Formula & Symmetry & System & Method & Remark & Result & experiment \\
\hline
rhombohedral Ti$_2$Ru$_3$Sb$_2$ & R3m, #160 & - & r2SCAN & - & F$_{vib}$ including zero-point energy at 50 K 36 meV/atom; F$_{vib}$ including zero-point energy at 100 K 33 meV/atom; F$_{vib}$ including zero-point energy at 200 K 18 meV/atom; F$_{vib}$ including zero-point energy at 298 K -7 meV/atom; F$_{vib}$ including zero-point energy at 600 K -127 meV/atom; F$_{vib}$ including zero-point energy at 1000 K -346 meV/atom & - \\
orthorhombic SiO$_2$ (silica) & C222$_1$, #20 & (110) slab, top layer O, then Si, from the bulk band edges & HSE06 & - & valence band maximum below the vacuum level 10.30 eV & SiO2 (amorphous): surface ionisation energy = 9.4 eV \\
C18H6Mg3O12 & R-3 & electrons & r2SCAN with spin–orbit coupling & - & Seebeck coefficient at 900 K and a carrier concentration of 1e+18 cm⁻³ -799 uV/K; Seebeck coefficient at 900 K and a carrier concentration of 1e+19 cm⁻³ -600 uV/K; Seebeck coefficient at 900 K and a carrier concentration of 1e+20 cm⁻³ -402 uV/K; Seebeck coefficient at 900 K and a carrier concentration of 1e+21 cm⁻³ -200 uV/K & - \\
rhombohedral InCrO$_3$ & R-3, #148 & - & HSE06 & - & ε$_∞$ 4.57; optical index n 2.14; Δn 0.042; sub-gap reflectivity R 0.132; α$_e$ 7.28 Å³ per formula unit & - \\
LaPtAl2 & Cmcm & - & r2SCAN & - & magnitude of e²qQ/h at the Al site 8.93 MHz; Al NQR frequency ν$_{NQR}$ (highest line) 2.67 MHz & - \\
orthorhombic Cu$_3$GeSe$_2$S$_2$ & Fmm2, #42 & - & r2SCAN & - & plasma frequency 2.84 eV; √⟨v_F²⟩ 3.25 ×10⁵ m/s; product of resistivity and mean free path 21.5 ×10⁻¹⁶ Ω m²; minimum plasma frequency 2.64 eV; largest principal plasma frequency 3.15 eV; ρ × λ (best axis) 17.2 ×10⁻¹⁶ Ω m² & - \\
Ba4BiAs2 & I-42d & - & r2SCAN+rVV10 & - & formation enthalpy -1.25 eV per atom & - \\
monoclinic K$_3$Sr$_2$UO$_6$ & C2/m, #12 & - & HSE06 & - & calculated E$_g$ (direct) 3.96 eV & - \\
monoclinic NaOsAsO$_6$ & C2, #5 & - & r2SCAN & - & effective mass of electrons 9.90 m_e & - \\
Y3NiIr2Al3 & P-62m & - & r2SCAN & - & ρλ along the worst axis 33.1 ×10⁻¹⁶ Ω m² & - \\
trigonal HfVMo$_2$N$_4$ & P3m1, #156 & - & LDA & doubtful: the average over energy may be far from the value at the Fermi level itself, and can even change the other way & mean density of states in a window of roughly ±0.2 eV centred on E$_F$ 0.458 states/eV per atom & - \\
orthorhombic Ti$_3$Zn$_2$Ga & Cmmm, #65 & (100) slab, 7.9 Å thick layer & r2SCAN & - & mean nearest-neighbor separation 2.711 Å; separation of the film's two opposite outermost atomic planes 5.936 Å; shortest interatomic distance 2.681 Å & - \\
Y8C3OS4 & R-3m & - & r2SCAN with the coupling to phonons & - & Sommerfeld constant from r2SCAN with any spin-orbit coupling correction included 10.08 mJ/(mol K²) & - \\
tetragonal C$_8$H$_{24}$MnN$_2$Se$_{10}$Sn$_4$ & I-4, #82 & - & r2SCAN+rVV10 & - & E$_{hull}$ 66 meV/atom; crystal binding energy relative to isolated atoms 3.77 eV per atom; crystal density 3.29 g/cm³; formation energy per atom including spin-orbit coupling -0.261 eV per atom & - \\
rhombohedral Ga$_4$Te$_2$SeS & R3m, #160 & - & HSE06+D3(BJ) & doubtful & effective mass of electrons 0.31 m_e & - \\
monoclinic Ti$_2$Pt$_2$SnGe & Pm, #6 & - & r2SCAN & - & E$_{hull}$ 16 meV/atom; crystal binding energy relative to isolated atoms 5.58 eV per atom; crystal density 10.05 g/cm³; formation energy per atom including spin-orbit coupling -0.936 eV per atom & - \\
trigonal RbNaTiBr$_6$ & P312, #149 & - & r2SCAN+rVV10 & - & m$_h$* (ab plane) 25 m_e; c-axis hole effective mass 13 m_e & - \\
AgZn4 & C2/m & (110) surface, 10.5 Å film & HLE17 & - & mean density of states in a window of roughly ±0.2 eV centred on E$_F$ 0.316 states/eV per atom & - \\
orthorhombic AlSbO$_4$ (aluminum antimonate) & Cmmm, #65 & - & r2SCAN & - & mean Bader charge on aluminum atoms 2.60 e; mean Bader charge on antimony atoms 3.12 e; mean Bader charge on oxygen atoms -1.43 e & - \\
8H-silicon carbide & - & boron substituting for carbon, 2b site (1/3, 2/3, 0.22) & r2SCAN with HSE06 band edges & - & number of unpaired electrons (q = +1) 0.00; number of unpaired electrons (q = 0) 1; number of unpaired electrons (q = -1) 0.00 & - \\
monoclinic Cs$_2$CO$_3$ (cesium carbonate) & P2$_1$/c, #14 & - & PET-MAD (a learned potential that was trained on r2SCAN), at its own relaxed structure and not DFT's & - & volume 21.7 Å³/atom & volume = 21.21 Å³/atom (diffraction) \\
trigonal ZrMo$_2$Te$_6$ & P-31m, #162 & - & optB88-vdW & - & volume 27.5 Å³/atom & - \\
junction between β-AlGaO$_3$ and β-Al$_{0.5}$In$_{0.25}$Ga$_{1.25}$O$_3$, strained to β-Ga$_2$O$_3$ (010) & - & - & a dielectric-dependent hybrid with spin–orbit coupling & - & conduction band lineup (β-Al$_{0.5}$In$_{0.25}$Ga$_{1.25}$O$_3$ measured from β-AlGaO$_3$) -0.854 eV; calculated energy gap of β-AlGaO$_3$ 6.12 eV; calculated energy gap of β-Al$_{0.5}$In$_{0.25}$Ga$_{1.25}$O$_3$ 5.17 eV & - \\
tetragonal CrFe$_4$Pd$_{15}$ & P4/mmm, #123 & - & r2SCAN with spin–orbit coupling & - & MAE/V -0.38 MJ/m³; magneto-crystalline anisotropy energy E$_{MCA}$ -0.14 meV per magnetic atom; net spin magnetization 0.58 T & - \\